With DFT-r2SCAN, we obtain for geikielite (magnesium titanate) in R-3 a maximum phonon frequency of 815 cm⁻¹, a maximum ωLO(Γ) of 815 cm⁻¹, an average phonon frequency of 404 cm⁻¹, a Debye temperature from the first moment of the phonon density of states of 775 K, a max. phononic bandgap width of 0 cm⁻¹ and a zero-point vibrational energy (ZPVE) of 75.1 meV/atom. In experiments on it, the Debye temperature is 687 K (from elastic constants, from the density and sound velocities measured by Liebermann).
Calculations on ordered SnSe1.5S0.5 in Pm with r2SCAN+rVV10 yield a maximum phonon frequency of 307 cm⁻¹, a maximum ωLO(Γ) of 307 cm⁻¹, an average phonon frequency of 155 cm⁻¹, a Debye temperature from the first moment of the phonon density of states of 297 K, a max. phononic bandgap width of 0 cm⁻¹ and a zero-point vibrational energy (ZPVE) of 28.8 meV/atom.
Calculations on Pd3Si in Pnma with DFT-r2SCAN yield a maximum phonon frequency of 393 cm⁻¹, an average phonon frequency of 180 cm⁻¹, a Debye temperature from the first moment of the phonon density of states of 344 K, a max. phononic bandgap width of 86 cm⁻¹, a zero-point vibrational energy (ZPVE) of 33.4 meV/atom and a specific heat capacity at constant volume cV (T = 298 K) of 0.266 kJ/(kg K).
Calculations on ZnIn2VO6 in P1 with r2SCAN+U yield a maximum phonon frequency of 773 cm⁻¹, a maximum ωLO(Γ) of 773 cm⁻¹, an average phonon frequency of 343 cm⁻¹, a Debye temperature from the first moment of the phonon density of states of 658 K, a max. phononic bandgap width of 24 cm⁻¹ and a zero-point vibrational energy (ZPVE) of 63.8 meV/atom.